Compound; Symmetry; Case; Method; Remark; Highest zone-center phonon frequency [cm-1]; expt.
Be2Mg3Se5; R3m, no. 160; -; DFT (PBEsol); without LO-TO splitting; 542; -
In4Al2PAs5; P3m1; -; DFT (PBEsol); without LO-TO splitting; 417; -
LaCu2BiO2Se2; P4mm; -; SevenNet-l3i5 (machine-learned potential); without LO-TO splitting; 409; -
Mg3InN3; P4/mmm, no. 123; -; DFT (r2SCAN); without LO-TO splitting; 661; -
Zn2HgSe2Te; Cm, no. 8; +1.5% shear strain between [100] and [010]; SOGGA; without LO-TO splitting; 212; -
Rb2InGaS4; P2/m, no. 10; -; SevenNet-l3i5 (machine-learned potential); without LO-TO splitting; 288; -
B20 cobalt monosilicide; -; +3% uniaxial strain along [111], other dimensions held; MACE-MPA-0 (machine-learned potential); without LO-TO splitting; 394; unstrained CoSi (P213): highest zone-centre phonon 420 cm⁻¹ (single crystal, infrared reflectivity)
KNa2YSi6O15; Imma, no. 74; -; DFT (r2SCAN); without LO-TO splitting; 1142; -
InGa3N2As2; P3m1, no. 156; -; DFT (PBEsol); without LO-TO splitting; 604; -
Al5BN6; P31m, no. 157; +2% uniaxial strain along [0001]; DFT (r2SCAN); without LO-TO splitting; 811; -
alpha-krypton difluoride; -; at 2 GPa; r²SCAN+D3(BJ); without LO-TO splitting; 499; -
Pb2SnSiAs4; I-4, no. 82; on the lattice of Cd2SnSiAs4; DFT (PBEsol); without LO-TO splitting; 408; -
Sr2IrCd; Cm, no. 8; +2.25% biaxial strain in the (001) plane, other dimensions held; DFT (PBEsol); without LO-TO splitting; 161; -
LiScCu4; F-43m, no. 216; -; DFT (PBEsol); without LO-TO splitting; 343; -
HgZnSe2; Pmn2_1, no. 31; -; DFT (r2SCAN); without LO-TO splitting; 214; -
MoCo; P4/mmm, no. 123; +2% biaxial strain in the (001) plane, other dimensions held; DFT-LDA; without LO-TO splitting; 218; -
2H-SnS2; P-3m1; +0.8% uniaxial strain along [11-20]; PET-OMAD-S+D3(BJ) (machine-learned potential); without LO-TO splitting; 332; unstrained SnS2 (P-3m1): highest zone-centre phonon 339 cm⁻¹ (single crystal, room-temperature far-infrared reflectivity)
TaBSe; R-3m, no. 166; -; rVV10; without LO-TO splitting; 616; -
FrLaO2; P63/mmc; on the lattice of FrYO2; DFT (PBEsol); without LO-TO splitting; 484; -
Al4PSb3; I-42m, no. 121; on the lattice of Al4AsSb3; DFT (PBEsol); without LO-TO splitting; 371; -
PrPS4; I4_1/acd, no. 142; -; DFT (r2SCAN); without LO-TO splitting; 591; -
MgHg3Te4; P-43m, no. 215; -; r²SCAN+rVV10; without LO-TO splitting; 249; -
D022 vanadium trialuminide; -; -; DFT (r2SCAN); without LO-TO splitting; 401; -
InGa2AlP4; I-42m, no. 121; -; DFT (r2SCAN); without LO-TO splitting; 449; -